Computed values

## Nb$_{4}$VN$_{6}$ (P6$_{3}$22, No. 182)
r2SCAN results
theoretical E$_{g}$: 0.0 eV

## half-Heusler LiZnAs (F-43m)
G0W0 with spin-orbit coupling results
theoretical E$_{g}$: 1.7 eV
experimental value: band gap = 1.51 eV (300 K, optical absorption edge)

## Pd3Sb4 (C2/m), at 7.5 GPa
HSE06 results
theoretical E$_{g}$: 0.0 eV

## Zn$_{0.5}$Mg$_{0.5}$GeP$_{2}$ (I$\bar{4}$2d, No. 122), random solid solution
HSE06 results
theoretical E$_{g}$: 2.0 eV

## Sn$_{4}$Ge$_{2}$S$_{3}$Te$_{3}$ (P2/m, No. 10), pressurized to 4.5 GPa
HSE06 results
theoretical E$_{g}$: 0.0 eV

## ordered CdTe$_{0.5}$Se$_{0.5}$ (P$\bar{4}$m2, No. 115)
DD-RSH-CAM results
theoretical E$_{g}$: 1.2 eV

## CsSbSe2 (P21/c), on the r2SCAN+rVV10 structure
G0W0@r2SCAN, plus r2SCAN's shift by spin-orbit coupling results
theoretical E$_{g}$: 2.3 eV

## SrYAu$_{2}$Zn$_{2}$ (P$\bar{3}$m1, No. 164)
HSE06 results
theoretical E$_{g}$: 0.0 eV